Computed values

According to CAM-B3LYP, CsNbB2O6 (Pmn21) (on the r2SCAN structure) has a calculated band gap of 8.0 eV.
According to r2SCAN+rVV10, a Zr(0001)/trigonal Si3N4(10-10) stack has a shortest distance across of 2.12 Å and an interface dipole of -1.59 eV.
According to BLYP, mercuric sulfate (Pmn21, #31) has a calculated band gap of 1.5 eV. Measurements on it find a band gap of 4.13 eV (298 K, UV-Vis-NIR transmittance).
At the r2SCAN level, AlZn3Zr2 (Fmmm, #69) shows a formation energy of -0.4 eV/atom.
According to r2SCAN, Ti8C3N3S2 (P-3m1) has an absorption of a small sphere in water (400 to 700 nm) of 20 μm²/μm³ and an absorption of a small sphere in water (700 to 1350 nm) of 4.6 μm²/μm³.
At the r2SCAN level, the (100) surface of elpasolite Rb2NaYF6 (Fm-3m) (ending in half a plane of Rb2F2 over NaYF4) shows a filled surface states above valence top of 0.19 eV and a tensile surface stress averaged over directions of 0.4 N/m.
According to r2SCAN, Nb2Ir2GeSi (Pm) has an electron effective mass of 0.28 m_e.
At the r2SCAN level, Mg4ScLa (F-43m, #216) shows a plasma frequency of 3.14 eV, a rms Fermi velocity of 3.06 ×10⁵ m/s and a resistivity times mean free path of 16.4 ×10⁻¹⁶ Ω m².